With PBEsol, harmonic, at constant volume, we obtain for rhombohedral BiAlO3 (space group No. 161) (element: Bi) a harmonic heat capacity at 298 K by PBEsol of 96.0 J/(mol K).
With PET-OMAD-S (machine-learned potential), we obtain for AlBAs2 (space group No. 115) a lowest optical phonon at the zone centre (negative if imaginary) of 111.2 cm⁻¹, a mean linear thermal expansion coefficient at 300 K of 4.023 10⁻⁶/K, a thermal expansion coefficient across the c axis at 300 K of 1.421 10⁻⁶/K, a thermal expansion coefficient along the c axis at 300 K of 9.227 10⁻⁶/K, a mean Grüneisen parameter at 300 K of 0.577 and a heat capacity at constant pressure at 300 K of 82.32 J/(mol K).
With PBEsol, harmonic, we obtain for Ho3MgC (space group Pm-3m) (at: R) a ratio of the lowest phonon gap's upper edge to its lower (1 if there is no gap) by PBEsol of 1.25, a zero-point energy by PBEsol of 30.0 meV per atom, a vibrational entropy at 298 K by PBEsol of 188.0 J/(mol K), a harmonic heat capacity at 298 K by PBEsol of 116.5 J/(mol K) and a lowest phonon at R (negative if imaginary) by PBEsol of 25 cm⁻¹.
With DFT-PBEsol, we obtain for AuCu3-type YIn3 (space group No. 221) a lowest optical phonon at the zone centre (negative if imaginary) of 95.67 cm⁻¹, a mean linear thermal expansion coefficient at 300 K of 17.44 10⁻⁶/K, a mean Grüneisen parameter at 300 K of 1.906, a heat capacity at constant pressure at 300 K of 101.68 J/(mol K) and an entropy at 298.15 K of 176.84 J/(mol K). Measurements on it find a linear thermal expansion coefficient of 18.2 10⁻⁶/K (293 K, X-ray diffraction).
Calculations on Cu (space group Fm-3m) with DFT-PBEsol yield a mean linear thermal expansion coefficient at 300 K of 13.75 10⁻⁶/K, a mean Grüneisen parameter at 300 K of 2.041, a heat capacity at constant pressure at 300 K of 24.19 J/(mol K) and an entropy at 298.15 K of 30.98 J/(mol K). In the lab, Cu (Fm-3m) shows a linear thermal expansion coefficient of 16.8 10⁻⁶/K (hard drawn), a Grüneisen parameter of 1.96 (derived from expansion, compressibility and heat capacity), a heat capacity of 24.1 J/(mol K) (fcc, 293 K) and a standard entropy of 33.15 J/(mol K) (native copper, 298 K).
With r²SCAN with the coupling to phonons, we obtain for CaGaSi (space group No. 187) a Sommerfeld coefficient γ in r2SCAN of 5.27 mJ/(mol K²). When CaGaSi (phase not stated) is measured, the Sommerfeld coefficient is 3.9 mJ/(mol K²).
Calculations on ZrPtSi (space group F-43m) with PET-OMAD-S (machine-learned potential) yield a lowest optical phonon at the zone centre (negative if imaginary) of 211.2 cm⁻¹, a mean linear thermal expansion coefficient at 300 K of 6.424 10⁻⁶/K, a mean Grüneisen parameter at 300 K of 1.499, a heat capacity at constant pressure at 300 K of 69.12 J/(mol K) and an entropy at 298.15 K of 89.46 J/(mol K).
With PBEsol, quasi-harmonic to first order, at constant pressure, we obtain for zinc-blende BeSe (space group F-43m) a heat capacity at constant pressure at 300 K by PBEsol of 39.8 J/(mol K).
With PBEsol, harmonic, we obtain for ScNi2P2 (space group I4/mmm) a ratio of the lowest phonon gap's upper edge to its lower (1 if there is no gap) by PBEsol of 1.28, a zero-point energy by PBEsol of 46.4 meV per atom, a vibrational entropy at 298 K by PBEsol of 123.0 J/(mol K) and a harmonic heat capacity at 298 K by PBEsol of 109.0 J/(mol K).
Calculations on Co2RhAl3 (space group No. 164) with DFT-PBEsol yield a mean linear thermal expansion coefficient at 300 K of 9.057 10⁻⁶/K, a mean Grüneisen parameter at 300 K of 1.769, a heat capacity at constant pressure at 300 K of 133.80 J/(mol K) and an entropy at 298.15 K of 137.64 J/(mol K).
Calculations on GeAs (space group R3m) with a learned potential, harmonic, on a structure that the potential relaxed and DFT didn't yield a ratio of the lowest phonon gap's upper edge to its lower (1 if there is no gap) by a learned potential of 1.1, a zero-point energy by a learned potential of 31.1 meV per atom and a vibrational entropy at 298 K by a learned potential of 70.8 J/(mol K).
With PET-OMAD-S (machine-learned potential), we obtain for cassiterite (SnO2) a mean linear thermal expansion coefficient at 300 K of 4.011 10⁻⁶/K, a mean Grüneisen parameter at 300 K of 0.835, a heat capacity at constant pressure at 300 K of 56.88 J/(mol K) and an entropy at 298.15 K of 55.92 J/(mol K). Experimentally, SnO2 (P42/mnm) has a linear thermal expansion coefficient of 3.76 10⁻⁶/K (293 to 973 K, mean), a Grüneisen parameter of 0.88, a heat capacity of 52.6 J/(mol K) (tetragonal, 298 K) and a standard entropy of 49 J/(mol K) (tetragonal, 298.15 K).
Calculations on AlB2-type ZrB2 (space group P6/mmm) with DFT-PBEsol yield a mean linear thermal expansion coefficient at 300 K of 4.653 10⁻⁶/K, a mean Grüneisen parameter at 300 K of 1.330, a heat capacity at constant pressure at 300 K of 48.18 J/(mol K) and an entropy at 298.15 K of 34.89 J/(mol K). As measured, it has a linear thermal expansion coefficient of 6.88 10⁻⁶/K (hexagonal, ceramic), a heat capacity of 48.24 J/(mol K) (298.15 K, adiabatic calorimetry) and a standard entropy of 35.94 J/(mol K) (single crystal, 298.15 K, adiabatic calorimetry).
Calculations on Zr3Nb2Ge3B (space group No. 193) with a learned potential, quasi-harmonic to first order, at constant pressure, on a structure that the potential relaxed and DFT didn't yield a heat capacity at constant pressure at 300 K by a learned potential of 202.5 J/(mol K).
With PBEsol with the coupling to phonons, we obtain for heazlewoodite (Ni3S2) a Sommerfeld coefficient γ of 4.93 mJ/(mol K²). In experiments on it, the Sommerfeld coefficient is 8.1 mJ/(mol K²) (at low temperatures, by heat-pulse calorimetry).
With DFT-PBEsol, we obtain for chalcopyrite AgAlTe2 a lowest optical phonon at the zone centre (negative if imaginary) of 32.45 cm⁻¹, a mean linear thermal expansion coefficient at 300 K of 5.448 10⁻⁶/K, a mean Grüneisen parameter at 300 K of 0.624, a heat capacity at constant pressure at 300 K of 94.68 J/(mol K) and an entropy at 298.15 K of 166.28 J/(mol K).